Computed values

According to rVV10, C6H15Cl3CuN2O (space group Pna21) (at 1 GPa) has an a-axis lattice constant of 15.79 Å, a unit-cell edge length b of 7.394 Å, a c-axis lattice parameter of 8.837 Å, a volumetric mass density of 1.939 g cm⁻³, a mean NN distance of 1.240 Å and a smallest first-neighbour distance of oxygen of 0.997 Å. In the lab, C6H15Cl3CuN2O (Pna21) shows a = 15.847, b = 7.682, c = 8.976 Å (93 K, diffraction, on the paper's own axes).

According to r2SCAN, YV2Ru3 (space group No. 123) (at a pressure of 6 GPa) has an a-axis lattice constant of 2.992 Å, a c-axis lattice parameter of 10.08 Å, a volumetric mass density of 9.094 g cm⁻³, a mean NN distance of 2.596 Å, a smallest first-neighbour distance of ruthenium of 2.491 Å and a maximum distance from Ru to its first-shell neighbors of 2.992 Å.

According to r2SCAN, SrMg2PtPb (space group No. 42) has an a-axis lattice constant of 6.368 Å, a unit-cell edge length b of 6.365 Å, a c-axis lattice parameter of 12.45 Å, a volumetric mass density of 7.087 g cm⁻³, a mean NN distance of 2.861 Å and a Pb–neighbour distance averaged over the 5 closest atoms of 2.957 Å.

At the rVV10 level, ordered Zr0.5Ti0.5Te2 (space group No. 12) shows an a-axis lattice constant of 14.97 Å, a unit-cell edge length b of 3.918 Å, a c-axis lattice parameter of 6.820 Å, a volumetric mass density of 6.043 g cm⁻³, a mean NN distance of 2.846 Å and a conventional unit cell angle β of 116.8 °.

At the r2SCAN level, Sc3GeSe2 (space group No. 71) (+1.5% strain applied along the [100] axis) shows an a-axis lattice constant of 3.935 Å, a unit-cell edge length b of 5.457 Å, a c-axis lattice parameter of 11.63 Å, a volumetric mass density of 4.859 g cm⁻³, a mean NN distance of 2.707 Å and a smallest first-neighbour distance of selenium of 2.732 Å.

At the PBEsol level, N substituting for O in Na2H4AlO4Cl (space group P4/nmm) (1 in 16) shows an a-axis lattice constant of 7.555 Å, a c-axis lattice parameter of 4.993 Å, an average distance from the dopant site to its nearest neighbor of 1.041 Å and a volume change per atom of 0.843 %.

At the r2SCAN level, NbVO5 (space group Cc) shows an a-axis lattice constant of 12.36 Å, a unit-cell edge length b of 4.780 Å, a c-axis lattice parameter of 5.502 Å, a volumetric mass density of 4.728 g cm⁻³, a mean NN distance of 1.775 Å and a conventional unit cell angle β of 104.6 °.

At the r2SCAN level, zircon-type lutetium orthovanadate (space group No. 141) shows an a-axis lattice constant of 7.036 Å and a c-axis lattice parameter of 6.218 Å. As measured, it has a = 7.024, c = 6.232 Å (zircon type).